Laboratory data

formula	unit cell volume (experimental)
TlBiP2Se6 (P21/c, 40 atoms per cell, 293 K, diffraction)	1047 Å³, or 26.17 Å³ per atom
MnS (β (red), zinc blende, F-43m, 8 atoms per cell)	176.6 Å³, or 22.07 Å³ per atom
MgAl2O4 (Fd-3m, 56 atoms per cell)	527.5 Å³, or 9.42 Å³ per atom
ZnS (15R, R3m, hexagonal axes, 30 atoms per cell)	595.5 Å³, or 19.85 Å³ per atom
ZrOS (cubic, P213, Z = 4)	185.2 Å³, or 15.43 Å³ per atom
KC5P2O9N2H13 (P-1, 64 atoms per cell, 295 K, diffraction)	630.3 Å³, or 9.85 Å³ per atom
MgNi3B2 (P6422, 18 atoms per cell, X-ray diffraction)	181.2 Å³, or 10.07 Å³ per atom
Tl2Ba2CuO6 (2021, tetragonal, I4/mmm, Z = 2, ceramic, 298 K, Cu-rich starting composition, powder x-ray diffraction)	344.7 Å³, or 15.67 Å³ per atom
KH8O4F (P21/c, Z = 4, diffraction)	600 Å³, or 10.71 Å³ per atom
IrPb (P63/mmc, 4 atoms per cell, diffraction)	76.86 Å³, or 19.21 Å³ per atom
CuSn2Au (P-3m1, Z = 1, single crystal, X-ray diffraction)	82.79 Å³, or 20.70 Å³ per atom
KBO2 (R-3c, hexagonal axes, Z = 18, diffraction)	1035 Å³, or 14.37 Å³ per atom
MoO3 (P21/c, Z = 8, diffraction)	427 Å³, or 13.34 Å³ per atom
LiH (rock-salt, Fm-3m, 8 atoms per cell, single crystal, 298 K, tritide, 7LiT isotopic composition, x-ray diffraction)	67.09 Å³, or 8.39 Å³ per atom
TiO2 (anatase, I41/amd, 12 atoms per cell)	136.2 Å³, or 11.35 Å³ per atom
Er3InN (Pm-3m, 5 atoms per cell, experimental value quoted from earlier work)	106.2 Å³, or 21.25 Å³ per atom